Simulation summary

HfWS2Te2 (space group P3m1, #156) by SCAN -> calculated band gap 0.0 eV
lutetium trifluoride (LuF3) (space group Pm-3m, #221) by rSCAN -> calculated band gap 6.7 eV
PbZnTe2 (space group R-3m, #166) by AM05 -> calculated band gap 0.0 eV
CaAgTeI (space group R-3m, #166) by DSH -> calculated band gap 3.6 eV
K2LaSmSe4 (space group P2/m, #10) by HSE06 (remark: 4f levels left out) -> calculated band gap 2.8 eV
CaZn2N2 (space group P-3m1) by BEEF-vdW -> calculated band gap 0.7 eV; vs observed: band gap = 1.98 eV (trigonal, isostructural to CaMg2N2, ceramic, 10 K, photoluminescence)
Ag2Nb(S2)(P2S6) (space group Pnma) by HSEsol -> calculated band gap 2.5 eV
TbPSe4 (space group P-1, #2) by HSE06 (remark: 4f levels left out) -> calculated band gap 2.0 eV